Calculated properties

We ran HSE on Al3BN4 (space group P-43m) (biaxially strained by -0.5% in the (110) plane) and found that its calculated VBM–CBM gap is 4.61 eV.

We ran r²SCAN on calcium zinc uranium oxide (CaZnUO5) (space group Pca21) and found that its mean atomic volume is 13.5 A^3/atom.

We ran r2SCAN+U on the (11-1) surface of BaMnB2O5 (space group P21/c) (ending in half a plane of Ba over O) and found that its energy of occupied surface states above the valence band maximum is 0.25 eV, its E_CBM − ESS (lowest unoccupied surface state) is 0.48 eV and its azimuthally averaged tensile surface stress is -0.1 N/m.

When amorphous Be0.6Ta0.4O1.6 in contact with gallium nitride is calculated with r2SCAN with hybrid band edges (remark: a learned potential made the glass), the ΔEv (barrier for holes) is 1.26 eV.

When a neutral C vacancy defect in a sheet of tantalum carbosulfide (Ta2CS2) (35-site supercell) is calculated with HISS, the electron work function is 5.72 eV.

We ran r²SCAN on the Zr-Rh-Ir-Cu compound ZrRhIrCu (space group Pmmm) and found that its density of states at the Fermi level with spin-orbit coupling is 0.86 per eV per atom and its E_coh (SOC) is 5.90 eV per atom.

When PmPo (space group Fm-3m) is calculated with r2SCAN+rVV10, the PDOS(EF) of promethium 5d orbitals per eV per atom of Pm is 1.05 and the PDOS(EF) of polonium 6p orbitals per eV per atom of Po is 0.087.

We ran r2SCAN+DMFT at 600 K with a fixed double counting on the Zr-Nb-Mn-Zn compound ZrNbMn3Zn (space group P-3m1) (double counting: fixed, bands: r2scan, kelvin: 600) and found that its magnetic-ion character at the poorer band edge in DMFT, set to 0 if gapless or if a wide band determines the gap is 0.00 %.

When gadolinium bismuth copper oxide (GdBiCuO4) (space group I4mm) is calculated with r2SCAN+U+rVV10, the first-neighbor distance r(Cu–O) is 1.95 angstrom, the first-neighbor distance r(Bi–O) is 2.25 angstrom and the first-neighbor distance r(Gd–O) is 2.37 angstrom.

We ran GGA-PBEsol on the Co-Pd-Cu compound Co2Pd2Cu (space group I4mm) and found that its bulk modulus K is 205 GPa.

We ran PBEsol+DMFT on Hf substituting for La in LaRuFeP2 (space group I-4m2) (1 in 5) and found that its max. long-lived d moment (PM state) is 0.195 μ_B and its highest instantaneous on-site magnetic moment of the d electrons is 1.693 μ_B.

When p-type transport in monazite-type strontium selenate is calculated with r2SCAN+SOC (remark: The holes are so heavy that they may hop rather than move in bands, which the calculation assumes), the Seebeck coefficient (1e+18 cm⁻³ doping, 600 K) is 823 μV K⁻¹, the Seebeck coefficient (1e+19 cm⁻³ doping, 600 K) is 625 μV K⁻¹, the Seebeck coefficient (1e+20 cm⁻³ doping, 600 K) is 426 μV K⁻¹ and the Seebeck coefficient (1e+21 cm⁻³ doping, 600 K) is 228 μV K⁻¹.

We ran r²SCAN on the (131) surface of hafnium niobium carbide (Hf5NbC6) (space group C2/m) and found that its electron work function is 3.76 eV.

When strontium silver zinc germanide (SrAgZnGe2) (space group I-4m2) is calculated with r²SCAN, the Vzz at the Zn nucleus is -2.42 ×10²¹ V/m², the electric field gradient asymmetry η at the zinc nucleus is 0.00, the Zn quadrupolar coupling constant CQ (absolute value) is 7.14 MHz, the position of the highest-frequency peak in the zinc NQR spectrum is 2.14 MHz, the Vzz at the Ge nucleus is 5.20 ×10²¹ V/m² and the electric field gradient asymmetry η at the germanium nucleus is 0.35.

When KNaLaCl5 (space group C2/c) is calculated with r2SCAN+rVV10 shifted to the HSE06 gap, the direct-transition absorption onset at α = 1 × 10⁴ cm⁻¹ is 6.17 eV, the calculated energy difference ΔE (absorption onset minus band gap) is 0.04 eV, the direct-transition absorption onset at α = 10 × 10⁴ cm⁻¹ is 6.40 eV, the direct-transition absorption coefficient α(589 nm) is 0.00 per μm and the photovoltaic efficiency limit of a 0.5 μm film from direct optical transitions is 0.0 %.

When ordered Rb0.5K1.5RuO4 (space group P-3m1) is calculated with r²SCAN, the electron effective mass is 6.30 m₀.

In the lab, unstrained Cu2MgSiS4 (Pmn21) shows a volume of 18.83 Å³/atom (293 K, diffraction). When wurtzite-stannite Cu2MgSiS4 (biaxially strained by +1% in the (001) plane) is calculated with SevenNet-l3i5 (machine-learned potential), the mean atomic volume is 19.2 A^3/atom.

When TiRhIrPt (space group Pmmm) is calculated with r²SCAN, the second-order elastic constant C44 is 201 GPa, the second-order elastic constant C55 is 213 GPa and the second-order elastic constant C66 is 212 GPa.

When the (10-14) surface of KSmS2 (space group R-3m) (ending in S over KSm) is calculated with r2SCAN+rVV10 (remark: 4f levels left out), the calculated surface bandgap Eg is 2.42 eV.

When BiCu3S3 (P212121) is measured, the smallest direct gap is 1.18 eV (film, 80 K, optical absorption onset). We ran r²SCAN on bismuth copper sulfide (BiCu3S3) (space group P212121) and found that its calculated smallest direct gap is 1.14 eV.

When the Ti-V-Ru compound Ti5VRu6 (space group Immm) is calculated with r²SCAN, the mean atomic volume is 14.2 A^3/atom.

We ran r²SCAN on Pd4Sn3Ge (space group Pm) and found that its absorption cross section per unit volume of a small sphere in water from 400 to 700 nm is 15 μm²/μm³ and its absorption cross section per unit volume of a small sphere in water from 700 to 1350 nm is 4.9 μm²/μm³.

When Li8HgAl2 (space group R-3m) is calculated with r²SCAN, the real part of the dielectric constant at a wavelength of 633 nm is -11 and the imaginary part of the dielectric function at 633 nm is 3.6.

We ran r²SCAN on Tb2SnS5 (space group Pbam) and found that its centroid of the Tb-projected phonon DOS is 104 cm^-1, its centroid of the Sn-projected phonon DOS is 138 cm^-1 and its centroid of the S-projected phonon DOS is 242 cm^-1.